Calculated properties

At the r2SCAN meta-GGA level, tetragonal TaAl14 [P4_2/mnm] shows a wavelength at the reflectance minimum of 530 nm and a reflectivity at the dip of 77 %.
According to DFT (PBEsol), tetragonal Mn2P [P4/nmm] (remark: not the ground state) has an average volume per atom of 11.4 Å^3/atom. Experimentally, Mn2P (P-62m) has a volume of 12.26 Å³/atom (diffraction).
According to DFT (PBEsol), monoclinic SnGeSi4N8 [Pm] (uniaxially strained by -1% along [100]) has an average volume per atom of 11.6 Å^3/atom.
At the DFT (PBEsol) level, Sr3NiO4 [Pm-3m] (remark: not the ground state) shows a G_VRH of 54.49 GPa, a modulus of elasticity (Hill average) of 138.8 GPa, a second-order elastic constant C11 of 189.1 GPa, a second-order elastic constant C12 of 58.33 GPa, a second-order elastic constant C44 of 48.23 GPa and a maximum local spin moment of 1.518 μ_B.
At the DFT (PBEsol) level, cubic Zn2Si [Fm-3m] shows a ν (Hill average) of 0.329, a longitudinal sound speed in the polycrystalline material of 4.853 km/s, a transverse wave speed c_T in a polycrystalline solid of 2.448 km/s and an elastic Debye temperature θ_D of 321.7 K.
According to r2SCAN + SOC, tetragonal CrRu2Zn [P4/mmm] has a magnetocrystalline anisotropy energy per unit volume of 1.33 MJ/m³, an E_MAE of 0.44 meV per magnetic atom, an anisotropy field B_a of 15 T, a magnetic hardness parameter κ of 5.98, a theoretical maximum energy product of 9 kJ/m³ and a net spin magnetization of 0.22 T.
At the r2SCAN+SOC level, HfZr2Au [P4/mmm] shows a N(E) within ~0.2 eV of E_F of 0.739 states/eV per atom and a Fermi velocity averaged over the Fermi surface of 2.560 10⁵ m/s.
At the r2SCAN meta-GGA level, Sr6V9O2S22 [P-1] shows a modulus of rigidity (G) of 21.8 GPa, a Young's modulus E of 57.3 GPa, a lateral contraction ratio ν of 0.31, a ρ_calc of 3.55 g/cm³, a bulk modulus of elasticity of 50.7 GPa and an elastic anisotropy index Aᵁ of 2.2.
At the r2SCAN meta-GGA level, orthorhombic Ni2Ir [Immm] shows an optical absorption per unit volume of a small spherical particle in water between 400 and 700 nm of 10 μm²/μm³ and an optical absorption per unit volume of a small spherical particle in water between 700 and 1350 nm of 2.7 μm²/μm³.
According to DFT-LDA, rhombohedral PtS2 [R-3m] (at 8 gigapascals) has a theoretical VBM–CBM gap of 0.45 eV. As measured, PtS2 (P-3m1) at ambient pressure has a band gap of 0.95 eV (layer-type structure).
According to r2SCAN meta-GGA, BaYPd8B2 [P6/mmm] has a g(E_F) of 0.25 per eV per atom.
According to r2SCAN+U+rVV10, monoclinic FrMoBr6 [C2/c] has a magnetization of 0.045 T.